First-principles data

Cs3BaCd2Cl9 (P-3m1) by r2SCAN+rVV10 -> E_hull 46 meV per atom, cohesive energy (E_coh) 3.39 eV per atom, density 3.70 g/cm³
BaCu2SnS4 (P3121), Cu-on-Sn antisite (Cu_Sn) by HSE06 hybrid DFT (remark: further charges may be stable) -> ε(−/+) − E_v 0.38 eV, E_c − ε(−/+) 1.22 eV, ε(2−/−) − E_v 0.71 eV, E_c − ε(2−/−) 0.89 eV
K4Cu4OCl10 (C2/c) by r2SCAN meta-GGA -> electron DOS effective mass 11 m_0, effective density of states at the conduction band edge at 300 K 9.2e+20 cm⁻³, energy offset of the next same-spin conduction band 0.00 eV, effective mass of holes 20 m_0, hole DOS effective mass 11 m_0, effective density of states in the valence band at 300 K 9.7e+20 cm⁻³
bulk Janus 3R-MoSSe, external pressure of 4 GPa by DD-RSH-CAM -> theoretical direct band gap 2.065 eV
C20H12F4N2 (P21/c) by r2SCAN+SOC -> magnitude of the valence-band spin splitting 0.00 meV, valence-band spin-splitting coefficient α 0.00 eV Å, SOC-induced conduction-band spin splitting 0.00 meV, conduction-band spin-splitting coefficient α 0.00 eV Å
Sc4SiB4S(11-22) surface (P-6m2) by r2SCAN meta-GGA -> E_vac − E_F 3.0 eV
ScZr2Zn (I4/mmm) by r2SCAN meta-GGA -> N_3d(E_F) of Sc in states/(eV·Sc atom) 0.72, N_4d(E_F) of Zr in states/(eV·Zr atom) 0.75, N_3d(E_F) of Zn in states/(eV·Zn atom) 0.010
Y4ScS5 (I4/mmm) by r2SCAN meta-GGA -> plasma frequency ω_p 6.20 eV, Fermi velocity v_F (rms) 7.99 ×10⁵ m/s, resistivity–mean free path product (ρλ) 10.8 ×10⁻¹⁶ Ω m², smallest principal plasma frequency 5.99 eV, maximum plasma frequency 6.30 eV, ρλ along the most favorable axis 10.3 ×10⁻¹⁶ Ω m²
SrNiSb (P-6m2) by r2SCAN+rVV10 -> N(E_F) 0.66 per eV per atom
HfMoGe (Pnma), +1.5% biaxial strain in the (100) plane by GGA-PBEsol -> theoretical E_g 0.0 eV
MgZnTe2 (P-4m2), Zn on Te's site by r2SCAN+rVV10 with HSE06 band edges -> ε(2−/−) − E_v 2.38 eV, E_c − ε(2−/−) 0.17 eV
C10HgMn2O10 (P-1), +4.5% isotropic strain within the (010) plane by r2SCAN+rVV10 -> a 6.360 angstrom, b-axis lattice constant 6.017 angstrom, c-axis lattice parameter 9.658 angstrom, density 2.736 g/cm³, ⟨d_NN⟩ 1.268 angstrom, shortest O nearest-neighbour distance 1.144 angstrom [expt.: C10HgMn2O10 (P-1): a = 6.325 Å (single crystal, single-crystal X-ray diffraction, on the paper's own axes)]
CaAu6Zn2 (P6/mmm) by r2SCAN meta-GGA -> Im ε_inter at ħω = 3 eV 6.0, Im ε_inter at ħω = 5 eV 4.0
RbKZnO2 (I4mm) by GGA-PBEsol -> minimum optical phonon frequency ω_min at the Γ point (imaginary modes negative) 67.98 cm⁻¹
BaPt2ZnAl (I-4m2) by r2SCAN meta-GGA -> maximum ρλ over the transport axes 18.4 ×10⁻¹⁶ Ω m²
TaSnSb (Fddd) by r2SCAN meta-GGA -> V_zz(Sb) -13.0 ×10²¹ V/m², Sb-site field-gradient asymmetry parameter 0.96, magnitude of C_Q(Sb) 171 MHz, max. NQR freq. (Sb) 45.5 MHz
KNa2Tl3Br6 (C2/m) by r2SCAN+rVV10 -> hole eff. mass (16° from [10−1]) 0.52 m_0, m*_h,b 1.7 m_0, hole eff. mass (26° from [101]) 2.0 m_0
Y8GeAs3Se4 (R-3m) by r2SCAN meta-GGA -> distance between the nearest yttrium and germanium atoms 2.84 angstrom, distance between the nearest yttrium and arsenic atoms 2.86 angstrom, distance between the nearest yttrium and selenium atoms 2.95 angstrom
Sb3TeS6 (P21/m) by r2SCAN+rVV10 -> B_0 20 GPa
Sr3Fe2(SeO3)6 (R-3c) by r2SCAN+U -> magnetization M 0.0 μB/atom
NaZn2(SeO3)2(OH) (Pnma) by HSE06 hybrid DFT -> theoretical E_g 5.7 eV
RbAlPH (P63mc), -1.5% biaxial strain in the (0001) plane by PET-OMAD-S (machine-learned potential) -> minimum optical phonon frequency ω_min at the Γ point (imaginary modes negative) 62.72 cm⁻¹
BaAl2O4 (P6322) by r2SCAN meta-GGA -> dν/dP of the highest-wavenumber mode 8.2 cm-1/GPa, Gruneisen parameter of the highest phonon mode 0.79, minimum mode Grüneisen parameter for frequencies at or above 50 cm-1 0.05, B_0 94 GPa
Ca2Ir4CuGe3 (P-4m2) by r2SCAN meta-GGA -> magnitude of C_Q(Cu) 9.83 MHz, max. NQR freq. (Cu) 4.92 MHz
Zr2TiPd4Sb4 (I-42m) by HSE06+SOC -> intrinsic electrical conductivity in the a direction divided by the relaxation time at 600 K 0.0044 ×10¹⁸ per Ω m s, intrinsic electrical conductivity in the a direction divided by the relaxation time at 900 K 0.11 ×10¹⁸ per Ω m s, intrinsic σ/τ along c at 600 K 0.0021 ×10¹⁸ per Ω m s, intrinsic σ/τ along c at 900 K 0.061 ×10¹⁸ per Ω m s
Heusler ScCo2Sn, external pressure of 15 GPa by HSE06 hybrid DFT -> theoretical E_g 0.0 eV
C19H12ClN3O (P-1) by r2SCAN+rVV10 shifted to the HSE06 gap -> direct absorption edge (α = 1 μm⁻¹) 3.06 eV, theoretical absorption onset relative to the band gap 0.28 eV, direct absorption edge (α = 10 μm⁻¹) 3.12 eV, direct absorption coefficient at 589 nm 0.00 per μm, ideal solar cell efficiency for a 0.5 μm thick absorber with direct absorption only 3.5 %
C14H15N3O3 (P-1) by HSE06 hybrid DFT -> theoretical E_g 3.1 eV
H2SeCl (P1) by rVV10 (remark: without LO-TO splitting) -> maximum zone-center phonon frequency (no LO-TO splitting) 2339 cm⁻¹
MgAgAs-type YbPdSb by r2SCAN meta-GGA -> average Bader volume of Yb 16.2 Å^3, average Bader volume of Pd 22.7 Å^3, average Bader volume of Sb 32.0 Å^3
Sr2SnBi2 (P4/mbm) by r2SCAN+rVV10 -> N_4d(E_F) of Sr in states/(eV·Sr atom) 0.37, N_5s(E_F) of Sn in states/(eV·Sn atom) 0.089, N_5p(E_F) of Sn in states/(eV·Sn atom) 0.58, N_6s(E_F) of Bi in states/(eV·Bi atom) 0.053, N_6p(E_F) of Bi in states/(eV·Bi atom) 0.56
amorphous Hf oxynitride with 35% N by r2SCAN+rVV10 (remark: a learned potential made the glass) -> density 10.0 g/cm³